When the junction between Al₀.₁₈₇₅Ga₀.₈₁₂₅N and In₀.₁₂₅Al₀.₃₁₂₅Ga₀.₅₆₂₅N, (0001) orientation, at the in-plane lattice constant of Al₀.₁₈₇₅Ga₀.₈₁₂₅N is calculated with HSE06 + spin-orbit coupling (remark: this method failed a lab check: barrier for holes), the barrier height for holes going from Al₀.₁₈₇₅Ga₀.₈₁₂₅N to In₀.₁₂₅Al₀.₃₁₂₅Ga₀.₅₆₂₅N is -0.119 eV.

We ran r²SCAN+rVV10 on NH4AgMoS4 (I-4) and found that its electron band mass is 2.10 m_e.

When Ba₂ZnO₃ (C2/c, monoclinic) is calculated with HSE, the calculated bandgap is 4.5 eV.

When KLiCu₂Br₄ (I222, orthorhombic) is calculated with vdW-DF3-opt2, the electron band mass is 0.49 m_e.

We ran r²SCAN on YSc₂Au (Immm, orthorhombic) and found that its color coordinate L* is 78, its CIE a* is -4, its CIELAB yellow-blue coordinate b* is 6 and its CIELAB chroma C* is 7.

When TaCuPtPd (I4̄m2, tetragonal) is calculated with GGA-PBEsol, the lowest q = 0 optical phonon frequency ν_opt (minus sign if imaginary) is 128.4 1/cm, the e-ph resistivity at 300 K (I ∥ ab) is 42.73 μΩ-cm, the ρph(300 K) along c is 144.1 μΩ-cm, the electron-phonon interaction constant lambda is 0.719 and the electron mean free path (EMFP) at 300 K is 3.273 nm.

We ran M06-SX on BeZnSe₂ (Cm, monoclinic) and found that its calculated bandgap is 3.5 eV.

We ran HSE on K₃Ta₂BiO₉ (P3̄m1, trigonal) (+1.5% (0001) biaxial strain) and found that its calculated bandgap is 2.9 eV.

When Na2ScBiSe2S2 (P2/m) (+1% biaxial strain in the (001) plane) is calculated with r²SCAN (remark: doubtful), the electron band mass is 0.83 m_e.

When ZrSiO₄ (Cmmm, orthorhombic) is calculated with vdW-DF3-opt1, the average volume per atom is 10 Å3/atom. In the lab, ZrSiO4 (I41/amd) shows a volume of 10.91 Å³/atom (diffraction).

When Sc₃Ru₂Au (P4/mmm, tetragonal) is calculated with r²SCAN, the average volume per atom is 17 Å3/atom.

When Li₂PbSiTe₄ (I4̄2m, tetragonal) is calculated with HSE06+D3, the average volume per atom is 27 Å3/atom.

We ran r²SCAN on Cr₂Co₂₁B₆ (Fm3̄m, cubic) and found that its mean Bader effective charge QB of Cr is 0.87 e, its mean Bader effective charge QB of Co is 0.05 e and its mean Bader effective charge QB of B is -0.47 e.

When KLuPo₂ (P6₃/mmc, hexagonal) is calculated with r²SCAN+rVV10, the average volume per atom is 36 Å3/atom.

We ran r²SCAN+rVV10 on Li₂CeYTe₄ (P2/m, monoclinic) and found that its electron band mass is 0.53 m_e.

We ran r²SCAN on GdCo₂Si₂ (I4/mmm, tetragonal) and found that its largest magnetic moment from the spin density integrated over an atomic sphere is 7.11 Bohr magnetons.

When LaTc₂C₂ (Fddd, orthorhombic) is calculated with r²SCAN, the mean Bader effective charge QB of La is 1.44 e, the mean Bader effective charge QB of Tc is 0.54 e and the mean Bader effective charge QB of C is -1.25 e.

We ran HSE on LiFeV(PO₄)₂(OH)₂ (P1, triclinic) and found that its calculated bandgap is 3.1 eV.

We ran r²SCAN+U on Na4Ni3Sb2O10 (C2/m) and found that its ⟨V_Bader⟩(Na) is 7.9 Å³, its ⟨V_Bader⟩(Ni) is 9.1 Å³, its ⟨V_Bader⟩(Sb) is 9.2 Å³ and its ⟨V_Bader⟩(O) is 14.0 Å³.

When Bi₁₄O₂₀(SeO₄) (P1, triclinic) is calculated with r²SCAN, the mean Bader effective charge QB of Bi is 1.92 e, the mean Bader effective charge QB of Se is 2.91 e and the mean Bader effective charge QB of O is -1.24 e.

When LiMo2O4 (Imma) is calculated with r²SCAN+U, by a search for non-collinear orders, the net magnetic moment (non-collinear calculation) is 0.00 μB per formula unit.

When Y₄As₃N (Pm3̄m, cubic) is calculated with vdW-DF2, the elastic Debye temperature θD is 375.4 K.

When Gd₂MoO₆ (C2/c, monoclinic) is calculated with HSE06, on the structure from r²SCAN+U, the electronic dielectric constant is 4.22.

When Pb₂VF₈ (C2/m, monoclinic) is calculated with r²SCAN+U, the m*h,b is 4.8 m_e, the hole effective mass at 27 degrees from the direction perpendicular to the ab plane is 6.8 m_e and the mh* at 6° from [101̄] is 32 m_e.

We ran r²SCAN shifted to the HSE06 gap on FrP₂IO₈ (C2/m, monoclinic) and found that its long-wavelength refractive index is 1.88, its electronic dielectric constant is 3.55, its refractive index n (λ = 589 nm) is 1.96, its long-wavelength birefringence is 0.086, its refractive-index anisotropy at 589 nm is 0.108 and its reciprocal dispersive power is 16.

When Co₂SbTe₃ (Pm, monoclinic) is calculated with r²SCAN, the net spin moment with SOC is 1.01 μB per formula unit.

When Zr₄NiCu (P4/mcc, tetragonal) is calculated with r²SCAN, the bulk modulus K is 117 GPa.

When Zn₈S₄Se₃Te (Pmm2, orthorhombic) is calculated with r²SCAN, the cell parameter a is 3.953 Å, the cell parameter along the b axis is 15.81 Å and the lattice constant c is 5.571 Å.

We ran r²SCAN+rVV10 on the Co₂FeSi (111) [Fm3̄m]/CaMg₂Bi₂ (0001) [P3̄m1] interface and found that its d_min (film–substrate) is 2.49 Å.

We ran r²SCAN on Y₃CoAlS₇ (101̄0) (P6₃, hexagonal) (S-terminated, with S and Y beneath) and found that its E − E_VBM of occupied surface states is 0.16 eV and its direction-averaged surface stress (tensile positive) is 1.6 N/m.

When BaSr(CN₂)I₂ (Cm, monoclinic) is calculated with r²SCAN+rVV10, the ΔEf is -1.4 eV per atom.

When AgCrOF4 (P-1) (at 300 K) is calculated with r²SCAN+U, the median vg (heat carriers, lowest-κ direction) is 1.7 km s⁻¹ and the median lifetime of heat-carrying phonons along the direction of lowest thermal conductivity is 2.8 ps.